{"compound": "Y2SnSe4", "space_group": "Fd-3m", "method": "HSE06 hybrid DFT", "theoretical least direct gap [eV]": 1.75, "theoretical band gap with spin-orbit coupling [eV]": 1.66, "theoretical least direct gap with spin-orbit coupling [eV]": 1.66}
{"compound": "CsLiAg2Br4", "space_group": "I222", "method": "HSE06 hybrid DFT", "theoretical least direct gap [eV]": 4.00, "theoretical band gap with spin-orbit coupling [eV]": 2.92}
{"compound": "Li2In2GeS6", "space_group": "Cc, no. 9", "measured": "optical gap = 3.45 eV (at an unstated temperature)", "method": "vdW-DF2", "theoretical least direct gap [eV]": 1.66}
{"compound": "CuAu-ordered Ga2AsP", "measured": "Ga2AsP (alloy, F-43m): band gap = 2.0 eV (300 K); GaP0.5As0.5 (alloy, F-43m): smallest direct gap = 2.04 eV (polycrystal, 1e+17 carriers per cm³, 300 K, electroreflectance)", "method": "HSE06 hybrid DFT", "theoretical least direct gap [eV]": 1.96, "theoretical band gap with spin-orbit coupling [eV]": 1.81}